Formula, Space group, System, Theory, Remark, Result, expt.
Sc2MgO4, Fd-3m, -, PBEsol, -, low-frequency dielectric constant 15.2, -
potassium hexafluorocobaltate(III), Fm-3m, -, r2SCAN, -, heat of formation -2.75 eV/atom, -
Ag1 Cl2 Cs1, P4/nmm, -, r2SCAN, -, r2SCAN electronic dielectric constant 2.98, -
Gd1 Sn2 Zn1, P4/nmm, -, r2SCAN, -, magnetic moment 0.00 μ_B/atom, -
CoFe3O6, Cm, -, r2SCAN+U, -, maximum on-site magnetic moment 3.89 μB; μ0M 0.11 T; energy advantage of parallel spin alignment over the best alternative arrangement -266 meV per magnetic atom, -
Br6 Li2 Se1, P-31m, -, G0W0 from r2SCAN, -, smallest direct energy gap from single-shot GW with r²SCAN orbitals and eigenvalues 3.74 eV; G₀W₀/r²SCAN gap difference Eg(direct) − Eg(fundamental) 0.05 eV, -
potassium sulphide, Fm-3m, -, PET-MAD-S 1.6 (machine-learned potential), -, atomic volume 33.6 A^3/atom, volume = 33.65 Å³/atom (diffraction)
rock-salt VH, Fm-3m, -, PBE, -, magnetic moment 0.00 μ_B/atom, -
Ca2 H4 La3 N3, R-3m, -, r2SCAN, -, ρ 4.70 g cm⁻³; formation energy with respect to competing phases 135 meV per atom; cohesive energy (E_coh) 4.27 eV/atom; electronic DOS g(EF) 0.21 per eV per atom, -
ZrHfC2, P-6m2, -, PBEsol, -, electron-phonon resistivity at 300 K 12.7 μΩ-cm, -
tetragonal zircon BVO, I41/amd, -, r2SCAN+U, -, ρ 6.26 g cm⁻³; formation energy with respect to competing phases -56 meV per atom, "density = 6.25 g/cm³ (dreyerite, X-ray)"
In2 S1 Te1 (100), Pmn21, 8.4 Å thick film, HSE06, -, surface IP 5.79 eV, -
hexagonal Li3P, P63/mmc, "+2% biaxial strain in the (11-20) plane, other dimensions held", GW (G0W0 from PBE), -, computed band-gap energy 1.46 eV, -
Na1 O3 Rb1 Ti1, Cmcm, -, r2SCAN+rVV10, -, atomic volume 14.7 A^3/atom, -
Ga1 Li2 Pt1, F-43m, -, LDA, -, D(E) averaged from about 0.2 eV below to about 0.2 eV above EF 0.327 states/eV per atom; mean Fermi speed 8.896 10⁵ m/s, -
ZrI4, P-43m, -, HSE06, -, computed band-gap energy 3.42 eV, -
Ga2 O4 Pb1, Ama2, -, r2SCAN, -, atomic volume 15.2 A^3/atom, volume = 15.07 Å³/atom (diffraction)
Sb2Se2Te, R3m, "sheet, 1 layer", PBEsol+D3(BJ), doubtful, surface IP 5.58 eV, -
Li3Al2, R-3m, -, anisotropic Eliashberg theory in PBEsol, -, anisotropic Eliashberg Tc 0.0 K, -
pyrolusite (manganese dioxide), -, -, r2SCAN+rVV10, -, maximum on-site magnetic moment 2.38 μB; μ0M 0.00 T; energy advantage of parallel spin alignment over the best alternative arrangement -61.3 meV per magnetic atom, "ordered moment = 2.34 μB (rutile, for Mn, neutron scattering)"
Al2 Cu1 Ru3, P-3m1, -, PW91, -, heat of formation -0.27 eV/atom, -
Ba1 Cl6 Pb2, P-62m, -, vdW-DF-cx, -, ρ 5.39 g cm⁻³, -
SnSe, R-3m, -, HSE06+D3, -, magnetic moment 0.00 μ_B/atom, -
Cu1 O8 Tl1 W2, P2, -, HSE06, -, computed direct band gap 0.78 eV, -